## CaBiO2I [Cmcm], F substituting for O, 1 in 12
r²SCAN results
length of lattice vector a: 5.841 Å
unit cell dimension b: 13.20 Å
c-axis lattice parameter: 5.678 Å
average nearest-neighbor distance at the 4-coordinate dopant site: 2.422 Å
ΔV<sub>atom</sub>/V<sub>atom</sub>: 0.725 %

## rhombohedral ScAgSeTe [R-3m]
r²SCAN results
length of lattice vector a: 4.432 Å
c-axis lattice parameter: 35.05 Å
density: 6.003 g/cm³
avg. NN distance r<sub>NN</sub>: 2.763 Å
shortest bond length from Se to its first coordination sphere: 2.676 Å
distance from Se to its farthest first-shell neighbor: 2.840 Å

## orthorhombic CdTiO<sub>3</sub> (cadmium titanate) [Pnma]
r²SCAN results
length of lattice vector a: 5.439 Å
unit cell dimension b: 7.641 Å
c-axis lattice parameter: 5.322 Å
density: 6.255 g/cm³
avg. NN distance r<sub>NN</sub>: 2.028 Å
shortest bond length from Ti to its first coordination sphere: 1.967 Å
expt.: a = 5.422, b = 7.619, c = 5.307 Å (300 K, high-resolution neutron powder diffraction, on the paper's own axes), density 6.5 g/cm³ (orthorhombic, 298 K)

## half-Heusler NaCdAs
r²SCAN results
length of lattice vector a: 6.551 Å

## tetragonal Co<sub>4</sub>Pt<sub>5</sub>Ni [P4/mmm]
r²SCAN results
length of lattice vector a: 2.683 Å
c-axis lattice parameter: 18.46 Å

## tetragonal CuFeS<sub>2</sub> (copper iron sulfide) [I-42d]
r²SCAN+D4 results
length of lattice vector a: 5.240 Å
c-axis lattice parameter: 10.348 Å
expt.: a = 5.291, c = 10.422 Å (chalcopyrite)

## monoclinic Ta<sub>2</sub>O<sub>5</sub> (tantalum pentoxide) [C2/m], -1.5% biaxial strain in the (010) plane
HSE results
length of lattice vector a: 8.480 Å
unit cell dimension b: 6.766 Å
c-axis lattice parameter: 5.795 Å
density: 5.912 g/cm³
avg. NN distance r<sub>NN</sub>: 1.870 Å
shortest bond length from Ta to its first coordination sphere: 1.849 Å
expt.: unstrained Ta2O5 (phase not stated): density 8.02 g/cm³

## alpha-cristobalite germanium dioxide, -2.4% uniaxial strain along [110]
GGA-PBEsol results
length of lattice vector a: 4.939 Å
c-axis lattice parameter: 7.218 Å
density: 3.949 g/cm³
avg. NN distance r<sub>NN</sub>: 1.754 Å
shortest bond length from O to its first coordination sphere: 1.754 Å
distance from O to its farthest first-shell neighbor: 1.758 Å
expt.: unstrained GeO2 (amorphous): density 3.65 g/cm³ (293 K); unstrained GeO2 (α-cristobalite type, P41212): a = 4.99, c = 7.06 Å

## orthorhombic CaPtGeSi<sub>2</sub> [Fmm2]
r²SCAN results
length of lattice vector a: 6.053 Å
unit cell dimension b: 6.062 Å
c-axis lattice parameter: 10.00 Å
density: 6.587 g/cm³
avg. NN distance r<sub>NN</sub>: 2.565 Å
average nearest-neighbor distance around Ca (CN = 17): 3.299 Å

## monoclinic Sr<sub>2</sub>RuCdO<sub>6</sub> [C2/m]
r²SCAN results
length of lattice vector a: 9.846 Å
unit cell dimension b: 5.693 Å
c-axis lattice parameter: 5.828 Å
density: 5.992 g/cm³
avg. NN distance r<sub>NN</sub>: 2.062 Å
interaxial angle β in the conventional cell: 124.7 deg

## alpha-molybdenum diboride, +3% biaxial strain in the (11-20) plane
r²SCAN results
length of lattice vector a: 3.074 Å
c-axis lattice parameter: 3.424 Å
density: 7.133 g/cm³
avg. NN distance r<sub>NN</sub>: 1.972 Å
shortest bond length from Mo to its first coordination sphere: 2.435 Å
distance from Mo to its farthest first-shell neighbor: 2.484 Å
expt.: unstrained MoB2 (AlB2 type, P6/mmm): density 7780 kg/m³, or 7.78 g/cm³; unstrained MoB2 (C32, P6/mmm): a = 3.05, c = 3.11 Å

## ZrNi6Al [P4/mmm], at 4 GPa
r²SCAN results
length of lattice vector a: 3.639 Å
c-axis lattice parameter: 7.026 Å
density: 8.394 g/cm³
avg. NN distance r<sub>NN</sub>: 2.483 Å
shortest bond length from Al to its first coordination sphere: 2.453 Å
distance from Al to its farthest first-shell neighbor: 2.573 Å

## MgHg4STe4 [I-4m2]
r²SCAN results
length of lattice vector a: 4.568 Å
c-axis lattice parameter: 31.73 Å
density: 6.867 g/cm³
avg. NN distance r<sub>NN</sub>: 2.757 Å
shortest bond length from Te to its first coordination sphere: 2.789 Å
distance from Te to its farthest first-shell neighbor: 2.843 Å

## tetragonal La<sub>2</sub>ZnSi [P4/mmm]
GGA-PBEsol results
length of lattice vector a: 5.046 Å
c-axis lattice parameter: 3.856 Å
density: 6.278 g/cm³
avg. NN distance r<sub>NN</sub>: 3.175 Å

## tetragonal Rh<sub>8</sub>Ge [I4/mmm], -3% biaxial strain in the (110) plane
r²SCAN results
length of lattice vector a: 8.108 Å
c-axis lattice parameter: 3.703 Å
density: 12.25 g/cm³
avg. NN distance r<sub>NN</sub>: 2.587 Å
shortest bond length from Ge to its first coordination sphere: 2.559 Å
distance from Ge to its farthest first-shell neighbor: 2.759 Å

## orthorhombic Sr<sub>2</sub>Rh<sub>5</sub>Ge<sub>4</sub> [Fmmm], Al-for-Ge substitution, 1 in 12
r²SCAN results
length of lattice vector a: 5.788 Å
unit cell dimension b: 10.10 Å
c-axis lattice parameter: 14.22 Å
average nearest-neighbor distance at the 5-coordinate dopant site: 2.510 Å
ΔV<sub>atom</sub>/V<sub>atom</sub>: -0.015 %